Calculated properties

A disordered solid solution of LaLuxSc1−xO3 (x = 0.875) (Pnma) was studied in r²SCAN, where its heat of formation equals -3.79 eV per atom.

Conduction electrons in KMgBi (P4/nmm) was studied in HSE06 with spin–orbit coupling, where its (S²σ/τ)_max at T = 300 K equals 1.0 ×10¹⁰ W/(m K² s), its (S²σ/τ)_max at T = 600 K equals 2.8 ×10¹⁰ W/(m K² s) and its (S²σ/τ)_max at T = 900 K equals 7.0 ×10¹⁰ W/(m K² s).

holmium/3C-SiC(001) was studied in r²SCAN, where its interfacial energy equals 0.80 J m-2.

Within PET-OMAD-S (machine-learned potential), YSc2InN4 (Cmmm) (biaxial ε_∥ = -0.5%, (001) plane) (remark: without LO-TO splitting) is found to have a highest phonon wavenumber at q = 0 (without LO–TO splitting) of 630 cm⁻¹.

Substitutional Al on the Zn site in Zn2MoO4(TeO3) (P2_1) (position 2a, x/a = 0.02, y/b = 0, z/c = 0.26) was studied in HSE06, where its (+/0) defect level above the top of the valence band equals 4.19 eV, its (+/0) defect level below the bottom of the conduction band equals 0.61 eV, its (0/-) defect level above the top of the valence band equals 4.30 eV and its (0/-) defect level below the bottom of the conduction band equals 0.50 eV.

Rb(UO2)2(C2O4)2(OH)·2H2O (P21/m) was studied in r²SCAN, where its r2SCAN gap without SOC equals 2.63 eV.

Ag4MnO3S (P1) was studied in r²SCAN+rVV10, where its mass per unit volume equals 7.04 g/cm^3, its E_compound − E_competing phases equals 82 meV/atom, its atomization energy per atom equals 3.96 eV per atom and its total DOS at the Fermi energy equals 0.12 per eV per atom.

Within r²SCAN, Ti3VZn2 (P4/mmm) is found to have a magnetic moment of 0.00 μB per atom.

Within BLYP, a (001)-oriented surface of LaCoC (P2_1/c) (11.1 Å thick film) is found to have a vacuum work function of 2.42 eV.

Within r²SCAN, SrCa2Ti2O7 (P42/mnm) is found to have a size of the Ca NMR quadrupolar coupling C_Q of 2.13 MHz, a maximum calcium nuclear quadrupole resonance (NQR) frequency of 0.423 MHz, an electric field gradient V_zz at Ti of -1.24 ×10²¹ V/m², a titanium electric field gradient (EFG) asymmetry parameter of 0.91, a size of the Ti NMR quadrupolar coupling C_Q of 7.43 MHz and a maximum titanium nuclear quadrupole resonance (NQR) frequency of 1.45 MHz.

Within r²SCAN+rVV10, Ag3Sb2F18 (P21/c) is found to have a largest spin magnetic moment in an atom-centered sphere of 0.52 μB, an average spin splitting in the highest 1 eV of occupied states of 0.005 eV and a mean spin-splitting energy over the first 1 eV of the unoccupied bands of 0.006 eV.

Within r²SCAN+U, MnFeF4 (P2_1/c) is found to have a stiffness matrix element C11 of 133 GPa, a stiffness matrix element C12 of 89.6 GPa, a stiffness matrix element C13 of 80.2 GPa, a stiffness matrix element C22 of 116 GPa, a stiffness matrix element C23 of 86.7 GPa and a stiffness matrix element C33 of 150 GPa.

In experiments on unstrained SrCuO2 (Cmcm), the highest zone-centre phonon is 580 cm⁻¹ (single crystal, polarized far-infrared reflectivity fit). infinite-layer SrCuO2 (P4/mmm) (+2.25% axial strain along [100] at fixed cross-section) was studied in PET-OMAD-S (machine-learned potential) (remark: without LO-TO splitting), where its highest phonon wavenumber at q = 0 (without LO–TO splitting) equals 500 cm⁻¹.

Within r²SCAN+rVV10 with HSE06 band edges, Se vacancy in NaDySe2 (R-3m) (in the growth that favours it most) (remark: further charges may be stable) is found to have a defect formation energy of the +2 charge state for E_F at the valence band edge of -2.52 eV, a defect formation energy of the +1 charge state for E_F at the valence band edge of -1.04 eV and a defect formation energy of the 0 charge state for E_F at the valence band edge of 1.24 eV.

bismuth telluride (0001) [R-3m] with a ScRh3(110) [Pm-3m] overlayer was studied in r²SCAN+rVV10, where its minimum distance across the interface d_min equals 2.54 angstrom.

A nanosheet of ordered SnSe0.5Te0.5 (biaxially strained in plane by +2%) was studied in LAK (remark: doubtful: it relaxed to a cell whose proportions differ from the given one's by over 8%), where its calculated band gap equals 1.73 eV.